We ran DFT-r2SCAN on YCuGa (space group Pnma) and found that its mean atomic volume is 19 Å^3/atom.
Measurements on TiN (Fm-3m) find a volume of 9.49 Å³/atom (diffraction). When rock-salt TiN (space group Fm-3m) is calculated with rev-vdW-DF2, the mean atomic volume is 9 Å^3/atom.
We ran DFT (LDA) on LiAsF6 (space group R-3) and found that its mean atomic volume is 10 Å^3/atom.
When LiLaSb2 (space group P4/nmm) is calculated with r²SCAN+rVV10, the mean atomic volume is 26 Å^3/atom.
We ran r²SCAN+rVV10 on ThRuBi (space group F-43m) and found that its mean atomic volume is 26 Å^3/atom.
When LaRu2Ge2 (space group I4/mmm) is calculated with DFT-r2SCAN, the mean atomic volume is 19 Å^3/atom.
When IrAl3 (space group P6_3/mmc) is calculated with PET-OMat-S (machine-learned potential), the mean atomic volume is 16 Å^3/atom.
When zinc-blende AlP (space group F-43m) is calculated with WC, the mean atomic volume is 20 Å^3/atom.